We ran DFT (PBEsol) on HgZnTe2 (space group P-4m2, #115) and found that its lowest zone-center optical phonon frequency (negative if imaginary) is 29.51 1/cm, its average linear thermal expansion coefficient at 300 K is 6.786 ppm/K, its overall Grueneisen parameter (T = 300 K) is 0.732, its isobaric heat capacity at 300 K is 97.56 J/(mol K) and its entropy at 298.15 K is 188.48 J/(mol K). When calcite-type magnesium carbonate (MgCO3) is calculated with DFT (PBEsol), the lowest zone-center optical phonon frequency (negative if imaginary) is 213.5 1/cm, the average linear thermal expansion coefficient at 300 K is 10.87 ppm/K, the overall Grueneisen parameter (T = 300 K) is 1.321, the isobaric heat capacity at 300 K is 76.50 J/(mol K) and the entropy at 298.15 K is 65.45 J/(mol K). When MgCO3 (R-3c) is measured, the linear thermal expansion coefficient is 11 10⁻⁶/K (calcite), the Grüneisen parameter is 1.35 (single crystal, 298 K, thermodynamic, with Hill average bulk modulus), the heat capacity is 75.5 J/(mol K) (298.15 K, evaluated table of thermochemical data) and the standard entropy is 65.7 J/(mol K) (magnesite, 298.15 K). We ran PET-OMAD-S (machine-learned potential) on half-Heusler lithium magnesium nitride (LiMgN) and found that its lowest zone-center optical phonon frequency (negative if imaginary) is 440.8 1/cm, its average linear thermal expansion coefficient at 300 K is 13.33 ppm/K, its overall Grueneisen parameter (T = 300 K) is 1.375, its isobaric heat capacity at 300 K is 55.59 J/(mol K) and its entropy at 298.15 K is 42.09 J/(mol K). We ran DFT (PBEsol) on PbAs2O6 (space group P-31m, #162) and found that its lowest zone-center optical phonon frequency (negative if imaginary) is 84.75 1/cm, its average linear thermal expansion coefficient at 300 K is 6.949 ppm/K, its overall Grueneisen parameter (T = 300 K) is 1.030, its isobaric heat capacity at 300 K is 164.34 J/(mol K) and its entropy at 298.15 K is 174.06 J/(mol K). When NaAlSi (space group P4/nmm) (at 4 GPa) is calculated with PET-OMAD-S (machine-learned potential), the lowest zone-center optical phonon frequency (negative if imaginary) is 138.1 1/cm, the average linear thermal expansion coefficient at 300 K is 16.13 ppm/K, the linear thermal expansion coefficient perpendicular to the c axis at 300 K is 14.49 ppm/K, the linear expansion coefficient α_∥c at 300 K is 19.42 ppm/K, the overall Grueneisen parameter (T = 300 K) is 1.389 and the isobaric heat capacity at 300 K is 68.07 J/(mol K). We ran PET-OMAD-S (machine-learned potential) on copper(I) bromide (CuBr) (space group P63mc, #186) and found that its lowest zone-center optical phonon frequency (negative if imaginary) is 29.24 1/cm, its average linear thermal expansion coefficient at 300 K is 19.35 ppm/K, its linear thermal expansion coefficient perpendicular to the c axis at 300 K is 29.79 ppm/K, its linear expansion coefficient α_∥c at 300 K is -1.522 ppm/K, its overall Grueneisen parameter (T = 300 K) is 1.699 and its isobaric heat capacity at 300 K is 49.82 J/(mol K). When CuBr (F-43m) is measured, the linear thermal expansion coefficient is 15.4 10⁻⁶/K (300 K), the linear thermal expansion coefficient is 19 10⁻⁶/K (293 to 423 K) and the heat capacity is 54.7 J/(mol K) (298.15 K, evaluated compilation). We ran DFT (PBEsol) on HfNi2Ga (space group Fm-3m) and found that its lowest zone-center optical phonon frequency (negative if imaginary) is 118.8 1/cm, its average linear thermal expansion coefficient at 300 K is 11.88 ppm/K, its overall Grueneisen parameter (T = 300 K) is 2.135, its isobaric heat capacity at 300 K is 99.48 J/(mol K) and its entropy at 298.15 K is 146.80 J/(mol K). When Hf2CN (space group P4/mmm, #123) is calculated with PET-OMAD-S (machine-learned potential), the lowest zone-center optical phonon frequency (negative if imaginary) is 150.4 1/cm, the average linear thermal expansion coefficient at 300 K is 6.603 ppm/K, the linear thermal expansion coefficient perpendicular to the c axis at 300 K is 6.802 ppm/K, the linear expansion coefficient α_∥c at 300 K is 6.204 ppm/K, the overall Grueneisen parameter (T = 300 K) is 1.804 and the isobaric heat capacity at 300 K is 77.64 J/(mol K). We ran DFT (PBEsol) on rhombohedral KO3Nb and found that its lowest zone-center optical phonon frequency (negative if imaginary) is 179.1 1/cm, its average linear thermal expansion coefficient at 300 K is 3.616 ppm/K, its linear thermal expansion coefficient perpendicular to the c axis at 300 K is 4.133 ppm/K, its linear expansion coefficient α_∥c at 300 K is 2.581 ppm/K, its overall Grueneisen parameter (T = 300 K) is 0.554 and its isobaric heat capacity at 300 K is 100.70 J/(mol K). When KO3Nb (orthorhombic, Amm2) is measured, the linear thermal expansion coefficient is 5 10⁻⁶/K (293 to 473 K, mean linear, averaged over directions). When KO3Nb (phase not stated) is measured, the linear thermal expansion coefficient is 6 10⁻⁶/K (273 to 473 K, mean linear coefficient). When tantalum phosphide (TaP) (space group P-6m2, #187) is calculated with DFT (PBEsol), the lowest zone-center optical phonon frequency (negative if imaginary) is 346.8 1/cm, the average linear thermal expansion coefficient at 300 K is 4.995 ppm/K, the overall Grueneisen parameter (T = 300 K) is 1.358, the isobaric heat capacity at 300 K is 43.64 J/(mol K) and the entropy at 298.15 K is 48.68 J/(mol K). We ran PET-OMAD-S (machine-learned potential) on OsO2 (space group P42/mnm) (at 5 GPa) and found that its lowest zone-center optical phonon frequency (negative if imaginary) is 155.8 1/cm, its average linear thermal expansion coefficient at 300 K is 1.645 ppm/K, its overall Grueneisen parameter (T = 300 K) is 0.518, its isobaric heat capacity at 300 K is 53.40 J/(mol K) and its entropy at 298.15 K is 52.11 J/(mol K). Experimentally, OsO2 (P42/mnm) at ambient pressure has a heat capacity of 13.646 cal/(mol K) (298 K) and a standard entropy of 12.4 cal/(mol K) (298 K). Experimentally, OsO2 (rutile, P42/mnm) at ambient pressure has a linear thermal expansion coefficient of 2.1 10⁻⁶/K (in the basal plane, 298 K). When PtCu2 (space group Immm, #71) is calculated with PET-OMAD-S (machine-learned potential), the lowest zone-center optical phonon frequency (negative if imaginary) is 128.9 1/cm, the average linear thermal expansion coefficient at 300 K is 15.21 ppm/K, the overall Grueneisen parameter (T = 300 K) is 2.707, the isobaric heat capacity at 300 K is 74.01 J/(mol K) and the entropy at 298.15 K is 107.40 J/(mol K).